Calculated properties

Crystal & Space group & System & Method & Remark & Result \\
\hline
C$_{10}$H$_8$CdN$_2$O$_2$S$_2$ & P2$_1$/c & - & r2SCAN+rVV10 shifted to the HSE06 gap & - & onset of direct absorption at 1 per μm 3.60 eV; computed onset above band gap 0.06 eV; onset of direct absorption at 10 per μm 3.72 eV; direct absorption at 589 nm 0.00 per μm; efficiency of an ideal solar cell 0.5 μm thick by direct absorption 0.9 % \\
La2Ir4Sn3Ge & P-4m2 & - & r²SCAN & metallic, and in good metals electrons carry most of the heat & bulk over shear modulus 3.63; longitudinal sound speed 4.09 km/s; transverse sound speed 1.83 km/s; mean sound speed 2.07 km/s; Debye temperature 222 K; minimum lattice thermal conductivity 0.56 W/(m K) \\
CrPd$_9$Sb$_2$ & P4/mmm & - & r²SCAN & - & formation energy -0.30 eV per atom \\
Sr$_3$B$_2$S$_6$ & C2/c & beryllium replacing boron (Be$_\text{B}$) & r2SCAN with HSE06 band edges & - & emission width at 300 K (electron capture at charge 0) 0.54 eV \\
CuSbS3 & R-3 & - & r2SCAN+rVV10 & without LO-TO splitting & highest zone-center phonon 341 cm⁻¹ \\
(01$\bar{1}$2)-oriented GaMoF$_6$ surface & R$\bar{3}$ & terminated by F over 2 F & r2SCAN+U & - & filled surface states above valence top 1.01 eV; empty surface states below conduction bottom 0.28 eV; tensile surface stress averaged over directions 0.2 N/m \\
Ca$_2$SiS$_4$ & P2$_1$/m & - & PBEsol ΔSCF, scaled to measurement & - & estimated energy of Ce³⁺'s lowest 4f-5d absorption 3.02 eV \\
AcWO$_4$ & C2/c & - & HSE & - & computed band gap 1.43 eV \\